Calculated properties

We ran r2SCAN+rVV10 on As₂Cl₆O in Cm and found that its formation enthalpy is -0.83 eV atom⁻¹.

We ran r2SCAN on silver aluminum oxide (AgAlO₂) in I4̄2d and found that its cell volume per atom is 12.7 Å³ per atom. In experiments on AgAlO2 (P63/mmc), the volume is 11.09 Å³/atom (diffraction).

When SrPbO3 in I4/mcm is calculated with PBEsol+D3(BJ), the calculated minimum vertical band gap is 0.199 eV. As measured, SrPbO3 (Pnma) has a band gap of 1.76 eV (optical).

When F₄LiMn in R3 is calculated with r2SCAN+U, the calculated smallest valence-to-conduction band separation at the same k-point is 2.33 eV.

When NaBa2Au3 in P-3m1 is calculated with r2SCAN, the solar absorptance of a flat surface is 49 %, the −ε′/ε″ (633 nm) is 0.12, the optical reflectivity at a wavelength of 633 nm is 25 % and the luminous transmittance T_lum at a film thickness of 10 nm is 73 %.

When BrKO₃ in R3m is calculated with PET-OMAD-S (machine-learned potential), the lowest zone-center optical phonon frequency (negative if imaginary) is 89.83 cm-1.

When monoclinic gallium(II) telluride in C2/m is calculated with MACE-MPA-0+D3(BJ) (machine-learned potential), the formation enthalpy is -0.32 eV atom⁻¹. In the lab, it shows a formation enthalpy of -78.8 kJ/mol (298 K, calorimetry).

We ran LDA on Mg₃STe₂ in I4̄m2 and found that its calculated minimum vertical band gap is 1.942 eV.

When Ag3Sb in Pmmn is calculated with the RPA on formation and cohesion (on PBEsol's orbitals), the E_coh (RPA) is 2.67 eV atom⁻¹ and the formation energy E_f at the RPA level is 0.03 eV atom⁻¹. In experiments on it, the formation enthalpy is 1.13 kJ/mol, or 0.002928 eV/atom (powder, EMF of galvanic cells).

We ran r2SCAN+rVV10 on KPt₂S₃ in R3̄m and found that its mass per unit volume is 6.46 g/cc, its formation energy ΔE_cp relative to the most competing phases is -33 meV per atom and its cohesive energy E_c is 4.51 eV atom⁻¹. Experimentally, KPt2S3 (phase not stated) has a density of 6.44 g/cm³ (288 K).

We ran r2SCAN on stannite-type copper manganese tin sulfide and found that its maximum atomic magnetic moment μ_max is 4.15 μ_B, its volume magnetization μ_0M is 0.00 T and its magnetic energy difference ΔE = E_other − E_FM (lowest-energy other order) is -11 meV per magnetic atom. In the lab, it shows an ordered moment of 4.28 μB (single crystal, for Mn, 2 K, single-crystal neutron diffraction) and a saturation moment per atom of 0.5875 μB (in a saturating field, 1.4 K, vibrating-sample magnetometry).

When lithium tantalate (LiTaO₃) in P4/mbm is calculated with HSE06@PBE, the calculated band gap is 4.17 eV. When LiTaO3 (near-stoichiometric ferroelectric LiTaO3, R3c) is measured, the optical gap is 4.7 eV (UV-visible-NIR absorption).

When chalcopyrite zinc silicon arsenide is calculated with r2SCAN+D4, the formation enthalpy is -0.28 eV atom⁻¹. In the lab, ZnSiAs2 (I-42d) shows a formation enthalpy of -92.9 kJ/mol.

When Eu(OH)Br2 in P21/m is calculated with the Hubbard-I limit (on PBEsol, with multiplets scaled to measurement), the valency of the lanthanide ion within Hubbard-I is 3 and the charge transfer energy Δ_CT from the occupied bands to the 4f shell is 2.0 eV.

We ran EAM (force field) on CuNiTiW in F4̄3m and found that its lowest zone-center optical phonon frequency (negative if imaginary) is 192.1 cm-1.

We ran r2SCAN on F₅MgOTl₂Y in I4mm (spin polarization neglected) and found that its mass per unit volume is 6.84 g/cc and its cohesive energy E_c is 4.80 eV atom⁻¹.